Simulation summary

When rock-salt ZrN in Fm-3m is calculated with MS2, the atomic volume is 12.0 Å³/atom. In the lab, ZrN (Fm-3m) shows a volume of 11.99 Å³/atom (diffraction).
When Ba2SrBi2 in Cmc21 is calculated with r2SCAN+rVV10 and r2SCAN, the vibrational frequency with the highest IR intensity is 81 cm^-1, the integrated molar absorption coefficient of the strongest IR band is 162 km/mol, the sum of infrared (IR) band intensities is 606 km/mol and the highest longitudinal-optic (LO) polar mode frequency is 148 cm^-1.
When the trigonal CaMg₂Sb₂(0001)/tetragonal Ag₂ZnSnS₄(001) interface is calculated with r2SCAN+rVV10 with HSE06 band edges, the valence-band offset (CaMg₂Sb₂ minus Ag₂ZnSnS₄) is 1.41 eV and the conduction-band offset (CaMg₂Sb₂ minus Ag₂ZnSnS₄) is 1.26 eV.
When CeAuSn in P63mc is calculated with r2SCAN, the stiffness matrix element C11 is 148 GPa, the stiffness matrix element C12 is 68.9 GPa, the stiffness matrix element C13 is 49.8 GPa, the stiffness matrix element C33 is 89.7 GPa and the stiffness matrix element C44 is 53.0 GPa.
When the point defect Hᵢ in Na₄Pt₃TiO₈ in C2/m (in the growth limit that most favours this defect) is calculated with r2SCAN with HSE06 band edges (remark: further charges may be stable), the ΔE_f(q = +1) with the Fermi energy at the VBM is -0.24 eV.
When ScMgZr₂N in P4/mmm is calculated with r2SCAN (remark: metallic, and in good metals electrons carry most of the heat), the electronic contribution to the thermal conductivity at 300 K (Wiedemann–Franz law) is 30 W m⁻¹ K⁻¹, the B/G ratio is 1.45, the longitudinal sound velocity v_L is 6.93 km s⁻¹, the sound velocity v_T (shear mode) is 4.15 km s⁻¹, the Debye velocity is 4.59 km s⁻¹, the θ_Debye is 518 K and the minimal lattice thermal conductivity (k_min) is 1.2 W m⁻¹ K⁻¹.
When B₂AsP in P4̄m2 is calculated with HSE06, the computed band-gap energy is 1.55 eV.
When VFePd₂ in P4/mmm is calculated with r2SCAN+SOC, the magnetocrystalline anisotropy energy per unit volume is -0.53 MJ/m³, the anisotropy energy E_ani is -0.092 meV per magnetic atom and the spin magnetization μ₀M is 0.15 T.
We ran r2SCAN on the point defect V_S⁰ in lacunar spinel GaNb₄S₈ (Wyckoff 16e, x = 0.13, y = 0.13, z = 0.13, sulfur-rich growth conditions) and found that its defect formation energy is 3.04 eV.
When Rb₂Ni₃Se₄ in Fmmm is calculated with r2SCAN+SOC, the valence-band spin splitting is 0.00 meV, the valence-band linear Rashba/Dresselhaus spin-splitting coefficient is 0.00 eV Å, the SOC-induced conduction-band spin splitting is 0.00 meV and the linear spin-splitting coefficient of the conduction band is 0.00 eV Å.
When Fe2Ni8Si in C2/m is calculated with r2SCAN+SOC, the spin magnetization μ₀M is 1.00 T.
When Rb₃SnSb₃ in Cm is calculated with r2SCAN+rVV10, the Rb 4p PDOS per atom integrated over occupied states is 6.0, the Rb 4p-band center vs. E_F (occupied states) is -12.66 eV, the Sn 5s PDOS per atom integrated over occupied states is 1.6, the Sn 5s-band center vs. E_F (occupied states) is -7.09 eV, the Sn 5p PDOS per atom integrated over occupied states is 2.7 and the Sn 5p-band center vs. E_F (occupied states) is -2.71 eV.
We ran r2SCAN+rVV10 with HSE06 band edges on Pm-3m HfIr3(110) on P-62m CaP(10-10) (remark: this method failed a lab check: a barrier's change between two metals on one substrate) and found that its barrier height Φ_Bn is 0.52 eV and its barrier height Φ_Bp is 0.50 eV.
When Na₆FeS₄ in P6₃mc is calculated with HSE06, the computed band-gap energy is 2.43 eV.
We ran r2SCAN on Sc₃SnC in Pm3̄m and found that its EFG V_zz (Sc) is -11.1 ×10²¹ V/m², its asymmetry parameter of the electric field gradient at Sc is 0.00, its magnitude of e²qQ/h at the Sc site is 59.0 MHz, its highest ν_NQR(Sc) is 12.6 MHz, its EFG V_zz (Sn) is 0.00 ×10²¹ V/m² and its EFG V_zz (C) is 0.00 ×10²¹ V/m².
When PdAgAu₄ in P1̄ is calculated with r2SCAN, the Fermi-level density of states is 0.28 per eV per atom.
When cesium hexafluorostannate in P3̄m1 (temperature: 300) is calculated with Boltzmann equation in PBEsol, the phonon ⟨Γ/ω⟩ at 300 K (PBEsol, BTE) is 12.87 %.
When amorphous Ge23Se68Te9 is calculated with r2SCAN+rVV10 (remark: a learned potential made the glass), the mass density (ρ) is 4.321 g cm⁻³, the elastic modulus (E) is 13.991 GPa, the mean coordination number (MCN) is 2.460, the average distance between bonded atoms is 2.406 angstrom and the energy of formation ΔE_f is -0.121 eV per atom.
When Cm₄TiO₄Se₄ in C2/m is calculated with r2SCAN, the EFG V_zz (Ti) is -12.9 ×10²¹ V/m², the asymmetry parameter of the electric field gradient at Ti is 0.07, the magnitude of e²qQ/h at the Ti site is 77.2 MHz and the highest ν_NQR(Ti) is 16.5 MHz.
We ran r2SCAN+rVV10 on hexagonal NbB₂(101̄1)/tetragonal CuPN₂(100) and found that its shortest nearest-neighbor distance across the interface is 1.53 angstrom and its interface dipole potential is -0.60 eV.
When the point defect Cl_S in HP3-silicon disulfide is calculated with r2SCAN with HSE06 band edges, the free-to-bound emission linewidth at 300 K (hole capture in charge state 0) is 0.59 eV.
We ran AM05 on Sr₂Ag in Pnnm (P = 1 GPa) and found that its wavenumber of the lowest-lying optical phonon at the Brillouin zone centre (negative if imaginary) is 28.39 cm^-1.
We ran r2SCAN on Na migration by the interstitial mechanism in ZnO (wurtzite, charge +1) (remark: this method missed its lab check) and found that its barrier height for (0 0 1) in-plane migration is 0.94 eV.
We ran r2SCAN+rVV10 on KBiGe₂Cl₈ in P1̄ and found that its EFG V_zz (K) is -1.68 ×10²¹ V/m², its asymmetry parameter of the electric field gradient at K is 0.24, its magnitude of e²qQ/h at the K site is 2.45 MHz, its highest ν_NQR(K) is 1.23 MHz, its EFG V_zz (Bi) is -15.5 ×10²¹ V/m² and its asymmetry parameter of the electric field gradient at Bi is 0.75.